Simulation summary

formula  space group  case  theory  volume [Å³ per atom]  measured
VSbO₂  C2/m, monoclinic  -  r²SCAN+U  13.8  -
SrCo7F16  Fm-3m  -  HSE06  11.1  -
Zn₂Co₂Ge  P-3m1, trigonal  -  LDA  12.8  -
K2NiF4-type MgRb₂F₄  I4/mmm, tetragonal  ε_[100] = +3%, uniaxial  AM05  16.8  -
PdY₂Ge  P2₁/m, monoclinic  -  r2SCAN  23.0  -
scheelite-type CaMoO4  I41/a  -  PBE  13.5  volume 12.98 Å³/atom (diffraction)
C₄H₈N₂O₂Se  P-1, triclinic  -  HSE06+D3  9.9  -
AuSr₂  Cmce, orthorhombic  -  PET-MAD-S 1.6 (machine-learned potential)  41.2  -
CCl₃F₃Ge  C2/m, monoclinic  -  HSE06+D3  22.9  -
SnTi₂N  R3m, rhombohedral  -  r2SCAN  14.3  -
TiNdO₃  Pnma, orthorhombic  -  r²SCAN+U  12.3  -
NbCu₂EuSr₂O₈  I4/mcm, tetragonal  -  r2SCAN  12.4  -
Ag₂Mg₁₅La₂  R-3m, rhombohedral  -  r2SCAN  23.8  -
RuCo₃La₂As₄  P-4m2, tetragonal  -  r2SCAN  17.0  -
SnGeS2  P21/c  2 + 2 superlattice  r²SCAN+rVV10  22.8  -
Ni5Pt2GaSi2  P4/mbm  -  r2SCAN  12.1  -
cadmium monoxide  P3m1, trigonal  -  r2SCAN  16.3  CdO (Fm-3m): volume 12.94 Å³/atom (diffraction)
RhAl₃S₆  R-3, rhombohedral  -  r2SCAN  17.5  -
Cr3N  P6322  -4.5% biaxial strain in the (0001) plane  r2SCAN  9.5  -
hcp elemental barium  -  -  r2SCAN  66.1  Ba (Im-3m): volume 62.50 Å³/atom (5 K, diffraction)
NaUO₅C  Pmn2₁, orthorhombic  -  r²SCAN+U  14.4  -
Al₉Mn₂Sr  P6/mmm, hexagonal  -  r2SCAN  18.3  -
VScGe  P4/nmm, tetragonal  -  r2SCAN  17.0  -
CuAlW2O8  C2/c  -  HSE06  10.6  -